## FeSi-type OsSi [P213]
DFT (PBEsol) results
remark: without LO-TO splitting
highest phonon wavenumber at q = 0 (without LO–TO splitting): 478 cm-1

## NbRu2Al [P4/mmm]
SevenNet-0 (machine-learned potential) results
lowest optical-branch frequency at the BZ center (negative for an imaginary mode): 93.87 cm-1

## PbNb₂O₆ (lead niobate) [R3, rhombohedral]
DFT (r2SCAN) results
hole effective mass (harmonic mean over directions): 2.077 m₀

## HfSiC₂ [P4̄m2, tetragonal]
DFT (PBE) results
bulk modulus B: 167 GPa

## NiVO(OH)₄·H₂O [P1, triclinic]
r2SCAN+U+rVV10 results
maximum local magnetic moment: 1.70 μB
saturation magnetization: 0.00 T
energy of the lowest non-ferromagnetic order relative to the ferromagnetic state: -7.4 meV per magnetic atom

## KSCN (potassium sulfocyanate) [Pmn2₁, orthorhombic]
DFT (r2SCAN) results
static dielectric constant: 4.2
experiment: KSCN (Pbcm): static permittivity 7.9 (298 K, at 2 MHz)

## zinc blende gallium(III) nitride [F4̄3m, cubic]
DFT (PBE) results
static dielectric constant: 11.0
experiment: static permittivity 9.4 (zincblende, 300 K)

## TiP-type zirconium monoarsenide, +3.6% isotropic strain within the (0001) plane
DFT (PBEsol) results
a: 3.917 angstrom
c lattice constant: 12.42 angstrom
density: 6.685 g cm⁻³
mean nearest-neighbour distance: 2.712 angstrom
shortest Zr–neighbor distance in the first coordination shell: 2.679 angstrom
d_max from Zr to its first coordination shell: 2.811 angstrom
experiment: unstrained ZrAs (hexagonal, P63/mmc): a = 3.8, c = 12.87 Å

## NiMgO₂ [P4/mmm, tetragonal], transition: Néel
PBE force theorem results
paramagnetic Curie temperature θp (force theorem): -712 K
width of the magnon spectrum from force-theorem calculations: 344 meV
spin-wave velocity (magnetic force theorem): 127.2 km s⁻¹

## Co₂Cs₃O₅ [Pm, monoclinic], transition: Curie
r2SCAN+U fit to orders, Monte Carlo results
Curie temperature TC by total-energy mapping: 339 K

## hcp elemental rubidium
DFT (PBEsol) results
lowest optical-branch frequency at the BZ center (negative for an imaginary mode): 20.11 cm-1

## Sr₃Li₄Ge₂Sb₂ [Immm, orthorhombic]
DFT (PBEsol) results
logarithmic average phonon frequency ω_log: 13.7 meV
λ⟨ω²⟩: 74 meV²

## Sn₂MnZr [Pmm2, orthorhombic], spin polarisation off
DFT (PBEsol) results
remark: doubtful
ΔE vs. FM start: 501.9 meV per Mn atom

## AuNa₂C₆ [P3̄m1, trigonal], wavelength: 633, thickness: 10
PBE, for the best-conducting or the mean polarisation results
ħω_p of the lowest plasmon (most conductive polarisation or polarisation average): 1.85 eV

## NiSiF₆ (nickel fluosilicate) [R3̄, rhombohedral]
r2SCAN+U results
remark: the magnetic order is undecided
magnetization M: 0.25 μ_B/atom

## ThOBr2 [R3m]
r2SCAN+rVV10 results
interlayer sliding barrier: 1.05 meV Å⁻²

## Sn₂CuAg [P3̄m1, trigonal]
DFT (PBEsol) results
electron-phonon resistivity at 300 K: 8.0 μΩ cm

## bcc elemental sodium, sheared by +3.38% between the [110] and [001] axes
DFT (PBEsol) results
electron-phonon resistivity at 300 K: 3.6 μΩ cm
experiment: unstrained Na (Im-3m): resistivity 4.35 μΩ cm (273 K)

## ordered Si₀.₅Ge₀.₁₂₅Sn₀.₃₇₅ [P2, monoclinic], bismuth substitutional on silicon (site 1 of 3), 25% Bi doping
LAK results
electronic density of states near the Fermi level (within about 0.4 eV): 0.199 states/eV per atom

## CsCdSb [P-6m2]
r2SCAN+rVV10 results
theoretical minimum vertical gap between the valence and conduction bands: 0.49 eV

## chalcopyrite lithium gallium ditelluride [I4̄2d, tetragonal], pressurized to 1 GPa
DFT-LDA results
theoretical bandgap energy: 1.60 eV
experiment: LiGaTe2 (chalcopyrite, I-42d) at ambient pressure: band gap 2.31 eV

## MgHgO2 [R-3m]
hybrid DFT (HSE06) results
ΔEf: -1.52 eV atom⁻¹

## NdTcSi [Pnma]
DFT (r2SCAN) results
V/N: 19.2 Å³ per atom

## Sc₂O₃ (scandium(III) oxide) [R3̄c, rhombohedral], spin polarisation off
DFT (r2SCAN) results
density: 3.92 g cm⁻³
cohesive energy: 7.14 eV atom⁻¹
experiment: Sc2O3 (Ia-3): density 3.86 g/cm³ (calculated theoretical (pore-free) density), cohesive energy 7.03 eV per atom (with the zero-point motion left in, extrapolated to 0 K, from enthalpies of formation and atomisation)

## AuMgSc [P6̄2m, hexagonal]
DFT (r2SCAN) results
density: 7.34 g cm⁻³
decomposition energy (negative if stable): -23 meV/atom
cohesive energy: 3.70 eV atom⁻¹
total density of states (TDOS) at EF: 0.79 per eV per atom

## GaNaS [C2/m, monoclinic]
DFT (r2SCAN) results
ΔEf: -0.90 eV atom⁻¹

## ICl [P21/c]
rev-vdW-DF2 results
ΔEf: -0.24 eV atom⁻¹
experiment: formation enthalpy -35 kJ/mol (monoclinic)

## 2H-CuGaO2 [P63/mmc], +1% biaxial strain in the (0001) plane
HSEsol results
theoretical direct gap Eg,dir: 3.704 eV
experiment: unstrained CuGaO2 (Pna21): band gap 1.47 eV (powder, diffuse reflectance absorption edge)

## ZrOHCl [Pmm2, orthorhombic], +0.8% isotropic strain within the (001) plane
PW91 results
theoretical bandgap energy: 0.00 eV

## CoSbS [P213], (001) surface, 11.7 Å film
LAK results
remark: doubtful: it includes the strain energy of another functional's geometry
γ_surf: 0.81 J m-2

## Cu₂TlSe₂ [I4/mmm, tetragonal]
linear response in r2SCAN results
electron-phonon coupling parameter λel-ph: 0.28

## Ga₇Dy₂Ge₅ [P1, triclinic]
DFT (r2SCAN) results
density: 6.22 g cm⁻³
total density of states (TDOS) at EF: 0.298 per eV per atom